Computed values

With r²SCANh, we obtain for ordered PbS0.5Se0.5 (P3m1) (in the Hg2SSe lattice) a theoretical VBM–CBM gap of 0.51 eV. In experiments on unstrained PbS0.5Se0.5 (alloy, Fm-3m), the band gap is 0.33 eV (300 K).

Calculations on CuLa5O15Ti3 (P3c1) with r²SCAN+U yield a density of 6.47 g cm⁻³ and an energy above the lowest-energy combination of other phases of 25 meV per atom.

Calculations on C12H11CdCl2N5O3 (P-1) with r²SCAN+rVV10 yield a bulk elastic modulus of 17 GPa.

Calculations on AlB6Sc2 (Pbam) with DFT (r2SCAN) (remark: metallic, and in good metals electrons carry most of the heat) yield a B/G of 1.09, a vl of 11.2 km/s, a shear wave velocity of 7.17 km/s, a Debye velocity of 7.88 km/s, a Debye temperature θD of 1107 K and a minimal lattice thermal conductivity (k_min) of 3.2 W/(m·K).

With hybrid DFT (HSE06), we obtain for K8O9Pb2 (P1) a theoretical min. direct gap of 2.72 eV and a theoretical band gap in the presence of spin-orbit coupling of 2.70 eV.

Calculations on monoclinic C6CoK3N6 with DFT (r2SCAN) yield a bandgap pressure coefficient αP of 36.8 meV/GPa, a theoretical band-gap deformation potential dE_g/d ln V of -0.70 eV, a theoretical dE_g^dir/d ln V of -0.74 eV and a bulk modulus of elasticity of 19.2 GPa.

Calculations on a tellurium vacancy in O6SnSrTe (P312) with hybrid DFT (HSE06) yield a charge-state transition level (3−/4−) referenced to the VBM of 4.56 eV and a charge-state transition level (3−/4−) under the CBM of 0.03 eV.

Calculations on CuHPO4 (R-3) (at 300 K) with DFT (r2SCAN) yield a κ_lat (grain size 100 nm) of 2.0 W/(m·K) and an isochoric heat capacity per unit volume of 2.12 MJ/(m³ K).

With DFT (r2SCAN), we obtain for Ge3PrV(10-10) surface (P63/mmc) (outermost layer Ge, subsurface Pr) a vertical relaxation of surface germanium (negative towards the centre of the slab) of 0.04 Å.

Calculations on CaF2 (Fm-3m) with hybrid DFT (HSE06) yield a theoretical VBM–CBM gap of 9.35 eV. Measurements on it find a band gap of 12.0 eV (approximate value).

Calculations on H3KO6Se2 (Pbcn) with DFT (PBEsol) yield a ΔEf of -1.13 eV atom⁻¹. Experimentally, it has a formation enthalpy of -1329.1 kJ/mol (polycrystal, 298.15 K, solution calorimetry).

Calculations on C13H15NO4S (P21) with r²SCAN+rVV10 yield a conduction-band effective mass along b of 2.1 mₑ, an electron effective mass me* at 12° to [101] of 6.7 mₑ and an electron effective mass me* at 16° to [10−1] of 42 mₑ.